We ran r²SCAN+rVV10 on ZrSn2Se4 [#55] and found that its electron band mass is 0.68 m0.

We ran HSE06 on K2CaCr2O8·2H2O [#2] and found that its calculated E_gap is 4.51 eV.

In the lab, KCdCO3F (P-6m2) shows a = 5.132, c = 4.432 Å (293 K, diffraction). When KCdCO3F [P-6m2] is calculated with r²SCAN, the unit-cell edge length a is 5.052 Å, the c is 4.436 Å, the calculated density is 3.904 g/cm^3, the average nearest-neighbor distance is 1.763 Å, the d_min(F–first shell) is 2.218 Å and the first-shell F bond distance (max.) is 2.218 Å.

We ran r²SCAN+rVV10 on LaMnC [#129] and found that its total magnetic moment per atom is 0.58 Bohr magnetons per atom.

We ran r²SCAN on Mn3NiP2 [#26] and found that its total magnetic moment per atom is 0.83 Bohr magnetons per atom.

When Co3Al [#63] is calculated with r²SCAN, the B0 is 178 GPa.

When electrons in C8H6Br2HgN4 [P21/c] is calculated with r²SCAN with spin–orbit coupling, the thermopower S with 1e+18 carriers/cm³ at 900 K is -732 uV/K, the thermopower S with 1e+19 carriers/cm³ at 900 K is -534 uV/K, the thermopower S with 1e+20 carriers/cm³ at 900 K is -334 uV/K and the thermopower S with 1e+21 carriers/cm³ at 900 K is -127 uV/K.

When Y2FeSbO7 [#74] is calculated with r²SCAN+U, the B0 is 188 GPa.

When Ba2SrMgS4 [#10] is calculated with r²SCAN (remark: without LO-TO splitting), the highest optical phonon frequency at Γ is 270 1/cm.

We ran r²SCAN+rVV10 on single-layer MoS2 in contact with Ta (111) and found that its unrelaxed interfacial cleavage energy is 2.142 J m-2, its vertical distance between the monolayer and the surface is 1.889 Å, its contact work function is 3.895 eV and its vacuum-level shift ΔE_vac upon sheet adsorption is 0.846 eV.

When valence-band holes in Cs2Al2O(PO4)2 [#2] is calculated with HSE06 with spin–orbit coupling (remark: The holes are so heavy that they may hop rather than move in bands, which the calculation assumes), the thermopower S with 1e+18 carriers/cm³ at room temperature is 750 uV/K, the thermopower S with 1e+19 carriers/cm³ at room temperature is 552 uV/K, the thermopower S with 1e+20 carriers/cm³ at room temperature is 354 uV/K and the thermopower S with 1e+21 carriers/cm³ at room temperature is 163 uV/K.

We ran HSE06 on Al on Zn's site next to Sn on Ga's site in InGaZnO4 [P2/m] (an ordered alloy) and found that its binding energy Eb (Al_Zn⁺ + Sn_Ga⁺ → (Al_Zn-Sn_Ga)²⁺, positive = bound) is -0.34 eV.

We ran r²SCAN on pyrite-type PtSb2 [Pa-3] and found that its 450 nm reflectance is 60 %, its 550 nm reflectance is 58 %, its 633 nm reflectance is 56 % and its 650 nm reflectance is 56 %.

We ran HSE06 on a (401) slab of CaSb2O4 [#12] (terminated by Sb (out of CaSb), with O (out of SbO2), O, SbO (out of SbO2), Ca (out of CaSb) and O beneath, from the bulk band edges) and found that its conduction band minimum below the vacuum level is 1.74 eV.

We ran r²SCAN on VW4Si3 [#140] (remark: metallic, and in good metals electrons carry most of the heat) and found that its ratio of bulk modulus to shear modulus is 1.92, its speed of sound (longitudinal) is 6.01 km s⁻¹, its transverse wave speed cT is 3.33 km s⁻¹, its average sound velocity is 3.71 km s⁻¹, its TD is 459 K and its minimum lattice thermal conductivity is 1.2 W/m-K.

When MgCdZn2O4 [Pmm2] is calculated with PBEsol, the enthalpy of formation is -1.63 eV per atom.